DFT results

According to r2SCAN, PbLu2S4 [Pnma] has a m_e* (DOS) of 1.3 m₀, a N_c at 300 K of 3.7e+19 cm^-3, an energy distance from the lowest conduction band to the next of 0.00 eV, a hole effective mass of 1.2 m₀, a valence-band density-of-states effective mass of 2.5 m₀ and a valence band effective density of states N_v at 300 K of 9.8e+19 cm^-3.
At the r2SCAN level, Sc2InAl2 [Cmmm] shows an interband ε_2 at 0.5 eV of 39, an interband ε_2 at 0.75 eV of 25, an interband ε_2 at 1 eV of 23, an interband ε_2 at 1.25 eV of 24, an interband ε_2 at 1.5 eV of 24 and an interband ε_2 at 2 eV of 21.
According to r2SCAN, the 119Sn Mössbauer spectrum of Au2InSn [Pmmn] has an isomeric shift of Sn referred to CaSnO3 or SnO2 of 2.27 mm/s, a Mössbauer quadrupole splitting of tin of -0.13 mm/s, a tin electric field gradient (V_zz) of 1.43 ×10²¹ V/m² and an EFG asymmetry parameter η at the Sn site of 0.93.
According to r²SCAN+D3(BJ), C10H12P2 [P-1] (remark: doubtful: two programs disagree under rVV10) has a cell parameter a of 6.638 Å and a b lattice parameter of 7.661 Å.
At the r2SCAN level, NbVNiRh [Pmmm] (remark: The state that began with all its spins parallel has lost its moments, and lies 23 meV per spin above this order in r2SCAN, which is far less than parallel spins do in the model. So its spins don't follow the model, and none of these values can be relied on) shows a Curie–Weiss temperature of -185 K.
At the r²SCAN+rVV10 level, USCl9 [P212121] shows an average Bader charge of U of 2.50 e, an average Bader charge of S of 1.00 e and an average Bader charge of Cl of -0.39 e.
At the r²SCAN+U level, FrTiVF6 [Imma] shows a calculated VBM–CBM gap of 0.6 eV.
According to HSE06, HfTiIr2 [P4/mmm] (1 + 1 superlattice) has a calculated VBM–CBM gap of 0.0 eV.
At the MACE-MPA-0+D3(BJ) (machine-learned potential) level, AsP5 [Cm] shows a Hill shear modulus of 18.75 GPa, a Young's modulus (Voigt–Reuss–Hill average) of 47.39 GPa and a Poisson's ratio (Hill) of 0.264.
According to r2SCAN, TiTaMo6 [P4/mmm] has an ε′(633 nm) of -2.5 and an imaginary part of the dielectric function at 633 nm of 27.
According to MS-B86bl, a cobalt-for-iron substitution (Co(Fe)) in τ4-FeAl3Si2 [Pbcn] (1 in 4) has a substitution energy of -0.2 eV.
According to r2SCAN, Sc2SbSe [P-6m2] has an in-plane ρ_0 × λ (⊥ c) of 24.02 10⁻¹⁶ Ω m² and a ρλ figure of merit for c-axis transport of 16.53 10⁻¹⁶ Ω m².
According to r2SCAN, alpha-copper pyroarsenate (at 300 K) has a cutoff frequency for 50% of the phonon heat transport of 47 cm^-1.
According to r2SCAN, RbPt2S3 [R-3m] (at 600 K) has a cutoff frequency for 50% of the phonon heat transport of 57 cm^-1 and a cutoff frequency for 90% of the phonon heat transport of 171 cm^-1.
At the r2SCAN level, CaBi2NpO8 [Cmmm] shows a calculated VBM–CBM gap of 0.0 eV.
At the r2SCAN level, Ca2Ag2In [P4/mbm] shows a compression modulus of 45 GPa.
At the r2SCAN level, CaPdPtAl2 [P4/nmm] shows a mean Bader atomic volume of calcium of 13.7 Å^3, a mean Bader atomic volume of palladium of 26.4 Å^3, a mean Bader atomic volume of platinum of 37.5 Å^3 and a mean Bader atomic volume of aluminum of 8.1 Å^3.
At the r2SCAN level, Mn7Co [Im-3m] shows a density of states at the Fermi level of 0.85 per eV per atom.
According to r2SCAN, TaFeRhPt [Pmmm] has a single-crystal elastic constant C44 of 153 GPa, a single-crystal elastic constant C55 of 200 GPa and a single-crystal elastic constant C66 of 151 GPa.
At the r²SCAN + spin-orbit coupling level, Li4Pb3O8 [R-3m] shows a magnitude of the valence-band spin splitting of 0.00 meV, a valence-band spin-splitting coefficient α of 0.00 eV Å, a spin-orbit-induced spin splitting in the conduction band of 0.00 meV and a k-linear conduction-band spin-splitting coefficient of 0.00 eV Å.
According to SCAN0, TiO2(B) [C2/m] (-0.5% uniaxial strain along [010]) has a calculated lowest direct bandgap of 5.694 eV. Measurements on unstrained TiO2 (anatase, I41/amd) find a smallest direct gap of 3.98 eV (experiment quoted from earlier work).
At the r2SCAN level, Na4Be3O5 [C2/c] shows a V/N of 11 Å^3/atom.
At the r2SCAN level, AuCuGa2Se4 [I-4] shows a minimum optical phonon frequency ω_min at the Γ point (imaginary modes negative) of 17.49 cm^-1.
At the r2SCAN level, Cs2PbGe [I-42d] (temperature: 300) shows a c-axis phonon thermal conductivity κ_ph at T = 300 K (Boltzmann transport equation, r²SCAN meta-GGA) of 0.18 W/mK.
At the r²SCAN+rVV10 level, amorphous hafnium aluminum oxide (Hf0.55Al0.45O1.775) (remark: a learned potential made the glass) shows a harmonic specific heat at 500 K of 0.433 J/g·K and a harmonic specific heat at 600 K of 0.451 J/g·K.
According to PBEsol, IrCu11 [C2/m] has a formation energy from the elements of 0.0 eV atom⁻¹.
According to r²SCAN+rVV10, hexagonal copper(II) selenide has a formation energy from the elements of -0.2 eV atom⁻¹. Experimentally, CuSe (P63/mmc) has a formation enthalpy of -40 kJ/mol (hexagonal).
According to r2SCAN, Ba3Ga3N5 [P-1] has a single-crystal elastic constant C11 of 150 GPa, a single-crystal elastic constant C12 of 61.4 GPa, a single-crystal elastic constant C13 of 54.3 GPa, a single-crystal elastic constant C22 of 155 GPa, a single-crystal elastic constant C23 of 78.4 GPa and a single-crystal elastic constant C33 of 148 GPa.
At the PBEsol level, YZrN2 [R-3m] shows a DOS within ~0.2 eV of E_F of 0.233 states/eV per atom, a mean Fermi velocity ⟨v_F⟩ of 8.376 10⁵ m/s, a Hill shear modulus of 158.1 GPa, a Young's modulus (Voigt–Reuss–Hill average) of 382.6 GPa, an elastic modulus C11 of 422.7 GPa and an elastic modulus C12 of 108.0 GPa.
At the r²SCAN + spin-orbit coupling level, TbPdAs [Pnma] (remark: The undoped crystal's own electrons and holes change the coefficient by 10 μV/K or more up to 10¹⁹ per cm³ at 300 K, up to 10²⁰ at 600 K and up to 10²⁰ at 900 K, and the second set's often at heavier doping and lower temperature too. Those values, of which some even have their sign reversed, hang on the overlap, and on giving electrons and holes the same relaxation time. r2SCAN can close a real gap. In the DFT code and without spin-orbit coupling, HSE06 gives these bands no gap) shows a σ/τ (undoped, 300 K) of 3.2 ×10¹⁸ per Ω m s, a σ/τ (undoped, 600 K) of 7.5 ×10¹⁸ per Ω m s and a σ/τ (undoped, 900 K) of 12 ×10¹⁸ per Ω m s.
According to r2SCAN, NiIrVS4 [Imma] has a magnitude of C_Q(V) of 3.77 MHz and a highest pure quadrupole resonance frequency of vanadium of 0.721 MHz.
At the r2SCAN level, Ni5Cu [Cmmm] shows a daylight transmittance of a 10 nm film of 22 %, a spectral width of the hyperbolic regime of 0.00 eV and a ⟨ε_2^inter⟩ (800–2500 nm) of 44.